Crystal	Space group	Case	Theory	Remark	Result	experimental value
trigonal MgBi2PbTe5	P3m1	-	r2SCAN	-	volume 33.9 Å³/atom	-
rhombohedral La2TlRb3O4	R-3m	no spin	r2SCAN	-	shear modulus 23 GPa; Young's modulus 60 GPa	-
cubic SnRuThLi	F-43m	-	r2SCAN	-	density 9.63 g/cm³; energy above competing phases 131 meV/atom; cohesive energy 4.71 eV/atom; states at Fermi level 1.26 per eV per atom	-
aluminium nitride	-	-	PBEsol	-	volume 10.5 Å³/atom	volume = 10.43 Å³/atom (diffraction)
tetragonal RhSrSi	P4/nmm	-	r2SCAN	-	energy of formation -0.85 eV/atom	-
gallium monophosphide	-	-	LDA	-	volume 20.1 Å³/atom	volume = 20.24 Å³/atom (diffraction)
tetragonal ZrHfN2	P4/mmm	on the lattice of HfZrC2	MACE-MPA-0 (machine-learned potential)	without LO-TO splitting	top optical phonon 381 cm-1	-
tetragonal BiBa2F	P4/nmm	-	r²SCAN+rVV10	-	energy of formation -2.34 eV/atom	-